crystal & space group & case & method & result & observed \\
\hline
Ga3Ni2 & P-3m1 & - & DFT (PBEsol) & atomic volume 13 Å³ per atom & volume = 13.89 Å³/atom (diffraction) \\
indium oxide iodide & Pmmn, #59 & - & r2SCAN meta-GGA & density ρ 5.68 g cm⁻³; E_compound − E_competing phases 35 meV/atom; E_coh per atom 3.44 eV atom⁻¹ & - \\
Cu1 In3 & P4/mmm, #123 & lattice fixed to that of AgIn₃ & DFT (PBE) & bulk resistivity × MFP, c direction 10.47 10⁻¹⁶ Ω m² & - \\
Mg2Al2Se5 & P-3m1 & - & r2SCAN+rVV10 & exfoliation energy 14.5 meV Å⁻² & - \\
In6 Pd3 Pt2 & P4/mmm, #123 & - & DFT (PBE) & net magnetization 0.0 μB per atom & - \\
iron orthotantalate & P2/c, #13 & - & r2SCAN meta-GGA & formation energy per atom -2.5 eV atom⁻¹ & - \\
Fe1 Mn1 O4 Y1 & R3m, #160 & - & r2SCAN+U & density ρ 4.85 g cm⁻³; E_compound − E_competing phases 34 meV/atom & - \\
rhombohedral sodium metaniobate & R3c, #161 & - & HSE06 hybrid DFT & theoretical energy band gap 4.3 eV & NaNbO3 (Pbcm): optical gap = 3.5 eV (at an unstated temperature, by electron energy-loss spectroscopy, on a polycrystal) \\
Mo1 P5 & P2₁/m, #11 & - & r2SCAN meta-GGA & formation energy per atom -0.2 eV atom⁻¹ & - \\
Ba2 Ge1 & Pnma, #62 & - & r2SCAN+rVV10 & atomic volume 38 Å³ per atom & volume = 38.42 Å³/atom (diffraction) \\
orthorhombic calcium titanium trioxide & - & - & r2SCAN meta-GGA & relative coherence contribution to the lattice thermal conductivity at room temperature (BTE, r2SCAN) 42 %; max-to-min anisotropy ratio of the phonon thermal conductivity at room temperature from r²SCAN BTE calculations 1.15; lattice contribution to the thermal conductivity along the least conducting axis at room temperature, calculated by solving the BTE with the r²SCAN functional 2.94 W m⁻¹ K⁻¹; mean phonon Γ/ω at room temperature (r2SCAN BTE) 6.1 %; lattice thermal conductivity along the most conductive direction at room temperature (BTE, r2SCAN) 3.38 W m⁻¹ K⁻¹; Λ_50 at room temperature (phonon BTE, r2SCAN) 1.5 nm & - \\
Ca3 H2 La8 N9(20-5) surface & C2/m, #12 & - & r2SCAN+rVV10 & surface energy per unit area 0.9 J m⁻² & - \\